According to r2SCAN meta-GGA, vacancy-ordered double perovskite Cs₂SnCl₆ (#225) (biaxially strained by -0.5% in the (001) plane) has a volume of 31.6 Å³/atom. Measurements on unstrained Cs2SnCl6 (Fm-3m) find a volume of 30.97 Å³/atom (diffraction).
At the r2SCAN+U+rVV10 level, AgMnCl4 (P21/c) shows a volume of 22.3 Å³/atom.
According to r2SCAN+rVV10, ZnSO4 (Cmcm) has a volume of 10.9 Å³/atom. In experiments on ZnSO4 (Pnma), the volume is 11.48 Å³/atom (diffraction).
At the WC level, Sr₂TiNbO₆ (#123) shows a volume of 12.5 Å³/atom.
At the r2SCAN meta-GGA level, Co₅Si₂ (#12) shows a volume of 10.7 Å³/atom.
According to r2SCAN+rVV10, Li₂Sc₂Sb₂O (#139) has a volume of 20.3 Å³/atom.
According to r2SCAN+rVV10, TlPbSbO₃ (#2) has a volume of 19.6 Å³/atom.
At the r2SCAN+rVV10 level, GaNbTe (#129) shows a volume of 19.5 Å³/atom.
According to WC, AuGa2 (Fm-3m) has a volume of 19.0 Å³/atom. Experiment gives it a volume of 18.57 Å³/atom (diffraction).
According to r2SCAN meta-GGA, Y₂O₂BrCl (#160) has a volume of 20.8 Å³/atom.
At the DFT-LDA level, NaSbTe₂ (#166) shows a volume of 29.8 Å³/atom.
According to r2SCAN+rVV10, CuZrTaS₅ (#36) has a volume of 21.3 Å³/atom.
According to r2SCAN meta-GGA, D022 TaAl₃ has a volume of 15.7 Å³/atom. Measurements on it find a volume of 15.75 Å³/atom (293 K, diffraction).
According to SevenNet-l3i5 (machine-learned potential), Sr₂ZrPbO₆ (#123) has a volume of 15.2 Å³/atom.
At the r2SCAN meta-GGA level, Na₂Mg₄Hg₅ (#72) shows a volume of 22.8 Å³/atom.
At the DFT (PBEsol) level, Ta₂NbN₃ (#155) (biaxially strained by +3.6% in the (0001) plane) shows a volume of 11.3 Å³/atom.
At the DFT (PBEsol) level, Ga₄P₃As (#115) shows a volume of 20.7 Å³/atom.
At the r2SCAN+rVV10 level, Li₄CaSn₄Te₇ (#11) shows a volume of 28.5 Å³/atom.
According to DFT (PBEsol), LiLa₂SbO₆ (#148) has a volume of 12.5 Å³/atom. In experiments on LiLa2SbO6 (P21/c), the volume is 12.81 Å³/atom (diffraction).
At the Vashishta (force field) level, zinc-blende InP (under 2 GPa pressure) shows a volume of 24.6 Å³/atom. Experimentally, InP (F-43m) at ambient pressure has a volume of 25.27 Å³/atom (diffraction).
At the optB86b-vdW level, PdTe2Cl6 (P-1) shows a volume of 28.6 Å³/atom.
According to r2SCAN meta-GGA, Li₆BeO₄ (#115) has a volume of 7.6 Å³/atom.
At the DFT (PBE) level, TiMoN (I-4m2) shows a volume of 12.1 Å³/atom.
According to r2SCAN+rVV10, NaOH (#11) has a volume of 9.7 Å³/atom. Measurements on NaOH (P21/m) find a volume of 10.98 Å³/atom (diffraction).